| Compound | Space group | System | Method | Remark | Result | expt. |
|---|---|---|---|---|---|---|
| tetragonal Rh₂YGe₂ | I4/mmm | - | r2SCAN | - | phonon energy at which the cumulative resistivity at 77 K reaches 50% of its total 14 meV | - |
| orthorhombic NiCa₂P | Amm2 | - | r2SCAN | - | ε_2^inter(3 eV) 5.6; ε_2^inter(5 eV) 5.6 | - |
| hexagonal CuSrGe | P6̄m2 | - | r2SCAN | - | ω_p 4.73 eV; √⟨v_F²⟩ 5.85 ×10⁵ m/s; figure of merit ρ_0λ 14.7 ×10⁻¹⁶ Ω m²; lowest free-carrier plasma energy 2.18 eV; maximum plasma energy ħω_p 5.58 eV; figure of merit ρλ along the optimal transport axis 11.3 ×10⁻¹⁶ Ω m² | - |
| GeP | Cmc21 | - | HSE06 | - | calculated bandgap energy 1.41 eV | GeP (C2/m): band gap 0.9 eV |
| triclinic FeCr₃P₆O₂₄ | P1 | - | r2SCAN+U | - | N(E_F) 0.21 per eV per atom | - |
| SrSn3 | P4mm | - | r2SCAN | - | calculated bandgap energy 0.00 eV | - |
| monoclinic BaSe₂O₅ | P2₁/c | - | r2SCAN | - | square root of the a-axis mean-square displacement of Ba at 298 K 0.101 Å; root mean square displacement (RMSD) of Ba along the crystallographic b axis at 298 K 0.107 Å; Ba c-axis RMS displacement at 298 K 0.106 Å; square root of the a-axis mean-square displacement of Se at 298 K 0.095 Å; root mean square displacement (RMSD) of Se along the crystallographic b axis at 298 K 0.104 Å; Se c-axis RMS displacement at 298 K 0.106 Å | - |
| zircon-type CeSiO₄ | - | Y incorporated on the Ce sublattice | r2SCAN with HSE06 band edges | further charges may be stable | (1-/0) thermodynamic transition level above the valence band edge 0.50 eV; (1-/0) thermodynamic transition level below the conduction band edge 2.68 eV | - |